Simulation summary

At the HSE06 hybrid DFT level, Pb$_{2}$As$_{2}$O$_{7}$ (lead pyroarsenate) [No. 12] shows a theoretical smallest direct gap of 3.66 eV, a theoretical E$_{g}$ (with SOC) of 3.38 eV and a theoretical direct band gap with SOC of 3.44 eV.
According to HSE06 hybrid DFT, EuPu$_{2}$H$_{8}$ [No. 71] has a theoretical smallest direct gap of 1.28 eV.
According to HSE06 hybrid DFT, InSb$_{3}$O$_{6}$ [No. 5] has a theoretical smallest direct gap of 3.57 eV.
According to HSE06 hybrid DFT, ordered PbSe$_{0.25}$S$_{0.75}$ [No. 166] has a theoretical smallest direct gap of 0.79 eV.
According to HSE06 hybrid DFT, tetragonal silver indium sulfide has a theoretical smallest direct gap of 1.52 eV. Measurements on AgInS2 (I-42d) find a band gap of 1.88 eV (chalcopyrite, 300 K, direct).
According to HSE06 hybrid DFT, CsHgRuCl$_{6}$ [No. 149] has a theoretical smallest direct gap of 1.90 eV.
At the HSE06 hybrid DFT level, CaMnSe$_{2}$ [No. 164] shows a theoretical smallest direct gap of 2.80 eV.
At the an optimally tuned hybrid with spin-orbit coupling level, Bi$_{7}$O$_{5}$F$_{11}$ [No. 5] (at the r²SCAN equilibrium geometry) shows a theoretical smallest direct gap of 5.37 eV. Experimentally, Bi7O5F11 (C2) has a band gap of 4.05 eV (UV-vis diffuse reflectance).